First-principles data

Within DFT (PBEsol), ordered LiMg$_{0.5}$Zn$_{0.5}$As in P$\bar{4}$m2 is found to have an atomic volume of 18.2 Å³ per atom.

Within SevenNet-l3i5 (machine-learned potential), UNi4Zn in F-43m is found to have an atomic volume of 13.5 Å³ per atom.

Within r2SCAN meta-GGA, ErMg2SeS2 in P-3m1 is found to have an atomic volume of 19.4 Å³ per atom.

AlBa$_{3}$GeSn$_{2}$ in Imm2 was studied in r2SCAN+D3(BJ)-ATM+SOC, where its atomic volume equals 34.5 Å³ per atom.

BaHgO$_{2}$ in R$\bar{3}$m was studied in r2SCAN meta-GGA, where its atomic volume equals 23.9 Å³ per atom. In experiments on BaHgO2 (P6322), the volume is 20.59 Å³/atom (diffraction).

Co$_{5}$Fe$_{5}$V$_{2}$Y in Imm2 was studied in r2SCAN meta-GGA, where its atomic volume equals 12.9 Å³ per atom.

ordered CuIn$_{1.5}$Ga$_{0.5}$ in P$\bar{4}$m2 was studied in r2SCAN meta-GGA, where its atomic volume equals 19.6 Å³ per atom.

Within r2SCAN meta-GGA, Fe$_{3}$Gd$_{2}$Si$_{5}$ in P4/mnc is found to have an atomic volume of 14.9 Å³ per atom.

Mn6CoOs in Cmmm was studied in r2SCAN meta-GGA, where its atomic volume equals 13.4 Å³ per atom.

Within r2SCAN meta-GGA, CdPbRb$_{2}$ in Cmcm is found to have an atomic volume of 43.1 Å³ per atom.

Within r2SCAN meta-GGA, TaCoGa in P-6m2 is found to have an atomic volume of 14.0 Å³ per atom.

orthorhombic O$_{5}$TiY$_{2}$ in Pnma was studied in r2SCAN+rVV10, where its atomic volume equals 13.3 Å³ per atom.

ordered Mg$_{0.8}$Hg$_{0.2}$ in I4/m was studied in r2SCAN meta-GGA, where its atomic volume equals 21.4 Å³ per atom.

BaCoFeO$_{8}$P$_{2}$ in R3 was studied in DFT (PBEsol), where its atomic volume equals 11.9 Å³ per atom.

Within r2SCAN+rVV10, O$_{2}$Pb in Pnma is found to have an atomic volume of 13.1 Å³ per atom. As measured, O2Pb (P42/mnm) has a volume of 13.87 Å³/atom (diffraction).

Ag$_{2}$P$_{2}$Se$_{7}$ in C2/m was studied in MACE-MPA-0 (machine-learned potential), where its atomic volume equals 26.9 Å³ per atom.

Within PET-OMat-S (machine-learned potential), AuScSe$_{2}$ in R$\bar{3}$m is found to have an atomic volume of 22.2 Å³ per atom.

Within r2SCAN+rVV10, BaLa$_{2}$MgSe$_{5}$ in Pnma is found to have an atomic volume of 29.1 Å³ per atom.

Within DFT (PBEsol), Ag$_{2}$Ba in Cmmm is found to have an atomic volume of 28.2 Å³ per atom. Measurements on Ag2Ba (Imma) find a volume of 28.16 Å³/atom (diffraction).

Within r2SCAN+rVV10, AuK$_{3}$Te in Cmcm is found to have an atomic volume of 38.7 Å³ per atom.

Within r2SCAN+rVV10, Ag$_{3}$S$_{4}$Ta in P$\bar{4}$3m is found to have an atomic volume of 27.2 Å³ per atom.

Within DFT (PBEsol), ordered Al$_{2}$As$_{0.5}$Sb$_{0.5}$Bi in P2/m (at 1.5 GPa) is found to have an atomic volume of 22.5 Å³ per atom.

Within DFT (PBEsol), Ag$_{5}$Pt$_{4}$ in I4/mmm is found to have an atomic volume of 15.8 Å³ per atom.

Within MS2, AlTi in P6$_{3}$/mmc is found to have an atomic volume of 16.6 Å³ per atom.